orthorhombic AlZnAg (Pnma) / a learned potential, quasi-harmonic to first order, at constant pressure, on a structure that the potential relaxed and DFT didn't / MLIP-predicted specific heat at constant pressure at 300 K 74.7 J/(mol K)
SrMg2Sb2 (P-3m1) / PET-OMAD-S (machine-learned potential) / 298.15 K entropy 190.40 J/(mol K)
tetragonal Pd2SrAs2 (P4/mmm) / PET-MAD, harmonic (on a structure that the potential relaxed and DFT didn't) / ω_upper/ω_lower of the lowest phonon gap (MLIP, 1 if none) 1 / ZPE (MLIP) 21.8 meV/atom / vibrational entropy at 298 K from a machine-learning potential 211.0 J/(mol K) / harmonic phonon heat capacity at 298 K calculated with a machine-learned potential 121.0 J/(mol K) [experiment: Pd2SrAs2 (I4/mmm): heat capacity = 124 J/(mol K) (300 K, relaxation calorimetry)]
cubic BeNi2Si (Fm-3m), element: Ni / r2SCAN, harmonic / upper-to-lower edge frequency ratio of the lowest phonon band gap (r2SCAN, 1 if no gap) 1.42 / DFT-r2SCAN zero point energy 51.1 meV/atom / S_vib(298 K, r2SCAN) 91.6 J/(mol K) / mean vibration frequency of nickel atoms with the r²SCAN meta-GGA 180 cm^-1 / ⟨F⟩_Ni (r²SCAN) 130 N/m / RMS displacement of Ni along one axis at 0 K (r2SCAN) 0.043 Å
Heusler InCu2Sc / PET-OMAD-S (machine-learned potential) / softest optical mode frequency at q = 0 (negative if unstable) 118.6 cm^-1 / mean linear thermal expansivity at 300 K 16.66 ×10⁻⁶ K⁻¹ / Grüneisen constant γ at 300 K 2.015 / Cp at 300 K 98.12 J/(mol K) / 298.15 K entropy 146.64 J/(mol K)
BaSrTiO4 (I4mm) / a learned potential, harmonic, on a structure that the potential relaxed and DFT didn't / ω_upper/ω_lower of the lowest phonon gap (MLIP, 1 if none) 1.12 / ZPE (MLIP) 54.5 meV/atom / vibrational entropy at 298 K from a machine-learning potential 164.5 J/(mol K) [experiment: BaSrTiO4 (phase not stated): standard entropy = 191.6 J/(mol K)]
half-Heusler NiTiSb / PET-OMAD-S (machine-learned potential) / softest optical mode frequency at q = 0 (negative if unstable) 210.1 cm^-1 / mean linear thermal expansivity at 300 K 12.37 ×10⁻⁶ K⁻¹ / Grüneisen constant γ at 300 K 2.033 / Cp at 300 K 72.03 J/(mol K) / 298.15 K entropy 98.52 J/(mol K)
β-tellurium trioxide (TeO3) / r2SCAN, harmonic / upper-to-lower edge frequency ratio of the lowest phonon band gap (r2SCAN, 1 if no gap) 1.25 / DFT-r2SCAN zero point energy 78.0 meV/atom / S_vib(298 K, r2SCAN) 62.4 J/(mol K) [experiment: standard entropy = 63.48 J/(mol K) (298 K)]
Yb2AlGe2 (P4/mbm) / PBEsol, quasi-harmonic to first order, at constant pressure, with the electrons' part, if any / isobaric heat capacity Cp at 300 K (PBEsol) 126.5 J/(mol K)
rhombohedral NaLaO2 (sodium lanthanum oxide) (R-3m), element: Na / r2SCAN, harmonic, at constant volume / CV(298 K) from r2SCAN harmonic phonons 88.8 J/(mol K)
nickeline (nickel arsenide) (NiAs), pressurized to 4 GPa / PET-OMAD-S (machine-learned potential) / softest optical mode frequency at q = 0 (negative if unstable) 141.1 cm^-1 / mean linear thermal expansivity at 300 K 12.69 ×10⁻⁶ K⁻¹ / Grüneisen constant γ at 300 K 2.126 / Cp at 300 K 47.88 J/(mol K) / 298.15 K entropy 65.84 J/(mol K) [experiment: NiAs (P63/mmc) at ambient pressure: standard entropy = 45.38 J/(mol K) (single crystal, 298.15 K)]
Zr5PdBi3 (P63/mcm) / a learned potential, quasi-harmonic to first order, at constant pressure, on a structure that the potential relaxed and DFT didn't / MLIP-predicted specific heat at constant pressure at 300 K 220.5 J/(mol K)
LaIr2Si2 (I4/mmm) / PET-OMAD-S (machine-learned potential) / softest optical mode frequency at q = 0 (negative if unstable) 105.7 cm^-1 / mean linear thermal expansivity at 300 K 4.393 ×10⁻⁶ K⁻¹ / Grüneisen constant γ at 300 K 0.921 / Cp at 300 K 112.85 J/(mol K) / 298.15 K entropy 150.45 J/(mol K)
fluorite-type copper dialuminide (CuAl2), element: Al / r2SCAN, harmonic, at constant volume / CV(298 K) from r2SCAN harmonic phonons 66.9 J/(mol K) [experiment: CuAl2 (I4/mcm): heat capacity = 73.56 J/(mol K) (290 to 373 K, mean over 17-100 C)]
C15 Laves phase Pt2Ba / DFT-PBEsol / softest optical mode frequency at q = 0 (negative if unstable) 87.70 cm^-1 / mean linear thermal expansivity at 300 K 11.23 ×10⁻⁶ K⁻¹ / Grüneisen constant γ at 300 K 2.101 / Cp at 300 K 75.87 J/(mol K) / 298.15 K entropy 133.47 J/(mol K)
monoclinic Sc2BiCsSe6 (Cm) / PET-MAD, harmonic (on a structure that the potential relaxed and DFT didn't) / ω_upper/ω_lower of the lowest phonon gap (MLIP, 1 if none) 1.07 / ZPE (MLIP) 23.7 meV/atom / vibrational entropy at 298 K from a machine-learning potential 415 J/(mol K) / harmonic phonon heat capacity at 298 K calculated with a machine-learned potential 240 J/(mol K)
hcp osmium (Os), pressurized to 6 GPa / DFT-PBE / softest optical mode frequency at q = 0 (negative if unstable) 165.0 cm^-1 / mean linear thermal expansivity at 300 K 4.708 ×10⁻⁶ K⁻¹ / CTE perpendicular to c at 300 K 4.201 ×10⁻⁶ K⁻¹ / linear thermal expansivity along c at 300 K 5.721 ×10⁻⁶ K⁻¹ / Grüneisen constant γ at 300 K 2.174 / Cp at 300 K 24.25 J/(mol K) [experiment: Os (P63/mmc) at ambient pressure: linear thermal expansion coefficient = 5 10⁻⁶/K (273 to 373 K); Os (close-packed, P63/mmc) at ambient pressure: Grüneisen parameter = 2; Os (hcp, P63/mmc) at ambient pressure: linear thermal expansion coefficient = 4.9 10⁻⁶/K (in the basal plane), linear thermal expansion coefficient = 5.8 10⁻⁶/K (along c, 323 K), heat capacity = 24.7 J/(mol K) (273 K)]
hcp magnesium (Mg), pressurized to 1 GPa / PET-OMAD-S (machine-learned potential) / 298.15 K entropy 30.41 J/(mol K) [experiment: Mg (hcp, P63/mmc) at ambient pressure: standard entropy = 32.66 J/(mol K) (298 K)]
cubic Ga2Au (Fm-3m) / PET-OMAD-S (machine-learned potential) / softest optical mode frequency at q = 0 (negative if unstable) 140.4 cm^-1 / mean linear thermal expansivity at 300 K 15.38 ×10⁻⁶ K⁻¹ / Grüneisen constant γ at 300 K 1.815 / Cp at 300 K 74.40 J/(mol K) / 298.15 K entropy 128.49 J/(mol K)
cubic Pt3Li (Pm-3m) / DFT-PBEsol / softest optical mode frequency at q = 0 (negative if unstable) 120.6 cm^-1 / mean linear thermal expansivity at 300 K 8.738 ×10⁻⁶ K⁻¹ / Grüneisen constant γ at 300 K 2.039 / Cp at 300 K 94.20 J/(mol K) / 298.15 K entropy 131.96 J/(mol K)
AlB2-type scandium diboride (ScB2) (P6/mmm) / DFT-PBEsol / 298.15 K entropy 33.39 J/(mol K)
orthorhombic PtYbGe (Pnma) / r2SCAN, harmonic, at constant volume / CV(298 K) from r2SCAN harmonic phonons 72.6 J/(mol K)
B1 potassium bromide (KBr) / PET-OMAD-S (machine-learned potential) / mean linear thermal expansivity at 300 K 42.62 ×10⁻⁶ K⁻¹ / Grüneisen constant γ at 300 K 1.645 / Cp at 300 K 52.20 J/(mol K) / 298.15 K entropy 97.82 J/(mol K) [experiment: linear thermal expansion coefficient = 39 10⁻⁶/K (rocksalt, 293 K), Grüneisen parameter = 1.5 (NaCl structure, from thermal data), heat capacity = 53.6 J/(mol K) (298 K), standard entropy = 95.9 J/(mol K) (298 K)]
rhombohedral BiCsSe2 (R-3m) / DFT-PBEsol / 298.15 K entropy 195.64 J/(mol K)